Task: estimate the SCAN+rVV10 result for Cd₂HgZnSe₃S [#25] (+1.2% biaxial strain in the (001) plane).
Answer: V/N 26.1 Å³ per atom

Q: What does r2SCAN+rVV10 give for IF₃ (iodine(III) fluoride) [#62]?
A: The V/N is 16.4 Å³ per atom.

Q: What does r2SCAN give for ZrPdAg [I4mm]?
A: The V/N is 18.0 Å³ per atom.

Experiment gives Tm2SiO5 (P21/c) a volume of 12.20 Å³/atom (diffraction).
Q: What does r2SCAN give for Tm₂SiO₅ (thulium monosilicate) [#2]?
A: The V/N is 11.9 Å³ per atom.

In the lab, SrFeF5 (P21/c) shows a volume of 13.46 Å³/atom (diffraction).
Task: estimate the r2SCAN+U result for SrFeF₅ [#8].
Answer: V/N 14.9 Å³ per atom

Task: estimate the r2SCAN+rVV10 result for GaAl₂P₃ [#156].
Answer: V/N 20.3 Å³ per atom

Q: What does r2SCANh give for K₈CaSc₆GeS₁₆ [#10]?
A: The V/N is 23.2 Å³ per atom.

Q: What does EAM (force field) give for PdCu₂Al₃ [#123] (+0.8% biaxial strain in the (001) plane) (remark: doubtful: it relaxed to a cell whose proportions differ from the given one's by over 8%)?
A: The V/N is 15.4 Å³ per atom.

In the lab, unstrained Mn2AlB2 (Cmmm) shows a volume of 9.35 Å³/atom (diffraction).
Q: What does PBEsol give for manganese aluminium boride MAB phase [#65] (-1.2% biaxial strain in the (100) plane)?
A: The V/N is 8.7 Å³ per atom.

Task: estimate the r2SCAN+U result for La₃BiMn₈O₂₀ [#6].
Answer: V/N 11.9 Å³ per atom

Task: estimate the r2SCAN result for CrRh₆In₅ [#65].
Answer: V/N 16.1 Å³ per atom

Task: estimate the r2SCAN result for NiPd3Zn12 [P4/mmm].
Answer: V/N 13.6 Å³ per atom